DFT results

We ran r2SCAN on α-SrSiO3 in C2/c and found that its electron Fröhlich coupling constant is 2.76, its polaron binding energy E_pol (electron) is 154 meV, its electron polaron effective mass is 0.83 m₀, its Fröhlich coupling constant α for holes is 13.5 and its mean LO phonon frequency ωLO is 54 meV.

We ran vdW-DF3-opt2 on Bi2Ge2S5 in P-3m1 and found that its vacuum level offset ΔE_vac between the two sides of an isolated layer is 0.00 eV.

We ran r²SCAN + SOC on Tl2GeBr2F2 in I4/mmm, No. 139 and found that its spin splitting of the valence band is 0.00 meV, its valence-band spin-splitting constant is 0.00 eV Å, its magnitude of the conduction-band spin splitting is 0.00 meV and its CB spin-splitting coefficient α is 0.00 eV Å.

When TiVO3 in R3c is calculated with r²SCAN+U shifted to the HSE06 gap, the computed absorption edge offset above Eg is 0.43 eV, the direct absorption onset at α = 10 μm⁻¹ is 1.71 eV, the direct-transition absorption coefficient α(589 nm) is 58 per μm and the ideal solar cell efficiency for a 0.5 μm thick absorber with direct absorption only is 19.1 %.

We ran r2SCAN on Sr3Na6P4S16 in R3m, No. 160 and found that its m*_DOS (electrons) is 1.6 m₀, its CB effective density of states at 300 K is 4.9e+19 per cm³, its energy separation between the two lowest conduction bands is 0.47 eV, its hole mass is 1.8 m₀, its valence band DOS mass is 5.0 m₀ and its effective valence band density of states (300 K) is 2.8e+20 per cm³.

When F on the O site (FO) in C8H8O2 in P21/c, No. 14 (4e site (0.11, 0.05, 0.87)) is calculated with HSE06, the (+/-) thermodynamic transition level above the valence band edge is 1.96 eV and the (+/-) thermodynamic transition level below the conduction band edge is 1.73 eV.

When AgMgBa4 in P4/mmm, No. 123 is calculated with r2SCAN, the volume-normalised absorption cross-section of a small spherical particle in water over 400–700 nm is 35 μm²/μm³ and the volume-normalised absorption cross-section of a small spherical particle in water over 700–1350 nm is 8.6 μm²/μm³.

We ran r2SCAN on BiPO4 in Cmcm, No. 63 (2 GPa) (remark: without LO-TO splitting) and found that its highest-frequency Γ mode without LO–TO splitting is 1062 1/cm. As measured, BiPO4 (P21/c) at ambient pressure has a highest zone-centre phonon of 1076 cm⁻¹ (FTIR of powder).

We ran r²SCAN+rVV10 on PdBaBr5 in C2/c, No. 15 and found that its real part of the dielectric constant at a wavelength of 633 nm is 6.9 and its imaginary part of the relative permittivity at 633 nm is 3.3.

When a complex of a vacant Hf site and W on the Hf site (VHf–WHf) in m-HfO2 is calculated with r2SCAN (remark: the host may rearrange around W_Hf–v_Hf(+1); the host may rearrange around W_Hf–v_Hf(0); W_Hf–v_Hf can rearrange into a lower defect), the metastable (+/0) thermodynamic transition level above the valence band edge is 1.02 eV.

We ran r²SCAN+rVV10 with HSE06 band edges on Fm-3m ScN (100) on a P21 HfZrO4 (001) [ferroelectric hafnia (100)] substrate and found that its valence-band edge of ScN above that of HfZrO4 is 2.61 eV and its conduction-band edge of ScN above that of HfZrO4 is -2.18 eV.

When Ni2TaTe3 in P21/m, No. 11 is calculated with r²SCAN+rVV10 (remark: metallic, and in good metals electrons carry most of the heat), the ratio of bulk to shear moduli (K/G) is 1.89, the longitudinal sound velocity is 2.78 km s⁻¹, the shear wave velocity is 1.55 km s⁻¹, the mean sound velocity vm is 1.73 km s⁻¹, the θD is 181 K and the minimum lattice contribution to the thermal conductivity is 0.41 W/m·K.

When AlAcF6 in R-3m, No. 166 is calculated with r2SCAN, the electron effective mass m* is 0.45 m₀.

We ran r2SCAN on Ti4AlC3 in P63/mmc and found that its computed band gap is 0.0 eV.

When Al2CaO4 in P21/m, No. 11 is calculated with r2SCAN, the electron Fröhlich coupling constant is 3.57, the polaron binding energy E_pol (electron) is 327 meV, the Fröhlich coupling constant α for holes is 3.74, the hole polaron binding energy is 344 meV and the mean LO phonon frequency ωLO is 87 meV.

When AlZnMgSc in Pmmm, No. 47 is calculated with r2SCAN, the computed band gap is 0.0 eV.